hexagonal GaTe (P63/mmc) by HSE06+D3(BJ) => calculated largest eigenvalue gap in the neighborhood of the Fermi level 0.566 eV, calculated HOMO-LUMO gap 0.566 eV [observed: GaTe (P63/mmc): smallest direct gap = 1.45 eV (film, optical transmission)]
orthorhombic ZnBaO₂ (Cmcm, no. 63) by DD-RSH-CAM => calculated largest eigenvalue gap in the neighborhood of the Fermi level 5.219 eV, calculated HOMO-LUMO gap 5.219 eV
hexagonal MoMgN₂ (P6₃/mmc, no. 194), substitutional Ge on the Mo site, Ge doping level: 12.5% by DFT-HSE06 => calculated largest eigenvalue gap in the neighborhood of the Fermi level 0.940 eV, calculated HOMO-LUMO gap 0.114 eV
Fr2RbBiF6 (Fm-3m) by DFT-PBEsol => calculated largest eigenvalue gap in the neighborhood of the Fermi level 4.545 eV, calculated HOMO-LUMO gap 4.545 eV
M-TaGdO₄ by DFT-HSE06 => calculated largest eigenvalue gap in the neighborhood of the Fermi level 5.486 eV, calculated HOMO-LUMO gap 5.486 eV, largest atomic spin magnetic moment 6.843 μ_B
monoclinic Ga₄CaO₇ (C2/c, no. 15) by optB88-vdW => calculated largest eigenvalue gap in the neighborhood of the Fermi level 2.740 eV, calculated HOMO-LUMO gap 2.740 eV
monoclinic Zn₂MgS₂Se (Cm, no. 8) by DD-RSH-CAM => calculated largest eigenvalue gap in the neighborhood of the Fermi level 3.918 eV, calculated HOMO-LUMO gap 3.918 eV
tetradymite-type Bi₂Te₂Se by HSE06+D3(BJ) => calculated largest eigenvalue gap in the neighborhood of the Fermi level 0.496 eV, calculated HOMO-LUMO gap 0.496 eV [observed: band gap = 0.3 eV (kawazulite, rhombohedral tetradymite-type, single crystal, 295 K, infrared reflectance with Kramers-Kronig analysis)]